First-principles data

formula; symmetry; case; functional; remark; highest zone-center phonon frequency [cm-1]; measured
2H-Ge; -; ε = +2% along [1-100], all other strain components zero; PBEsol; without LO-TO splitting; 281; unstrained Ge (4-layer polytype, P63/mmc): highest zone-centre phonon = 299 cm⁻¹ (powder, Raman)
tetragonal Sn2V2Y; I4/mmm, #139; -; LDA; without LO-TO splitting; 282; -